Computed values

compound & space group & system & functional & remark & computed band gap [eV] & experimental value \\
\hline
RhBr3 & C2/m & at 4 GPa & r2SCAN & - & 1.39 & - \\
AsP & P-3m1, trigonal & - & HSE06 & - & 0.24 & P0.5As0.5 (alloy, Cmce): band gap 0.26 eV (absorption edge from polarised infrared reflection) \\
rubidium actinium yttrium sulfide Rb2AcYS4 & P2/m, monoclinic & - & HSE06 & - & 3.45 & - \\
Sc4P3Se & Pm-3m & on the lattice of Sc4As3Se & HSE06 & - & 0.00 & - \\
alpha-PbO2-type SnO2 & Pbcn & - & HSE06 & - & 3.16 & SnO2 (Pbcn): band gap 3.74 eV (film, optical transmission) \\
silver tantalum chloride AgTaCl6 & R-3, rhombohedral & - & HSE06 & - & 3.07 & - \\
lead magnesium selenide PbMgSe2 & Pmmn, orthorhombic & [010], [100] shear strain component = +1.5% & rev-vdW-DF2 & - & 0.87 & - \\
zinc silicide Zn2Si & Fm-3m, cubic & +1% (001) biaxial strain & HSE12s & - & 0.00 & - \\
Ag2HgSiS2Se2 & Fmm2, orthorhombic & - & PBEsol & doubtful: the gap is so narrow that the bands may be crossed or inverted & 0.09 & - \\
CdSbAt & P21/m, monoclinic & - & HSE06 & - & 0.73 & - \\
Ba3Cu4P4 & P-3m1 & - & r2SCAN & - & 0.00 & - \\
gadolinium iron americium oxide Gd3Fe4AmO12 & Pm, monoclinic & - & HSE06 & - & 3.16 & - \\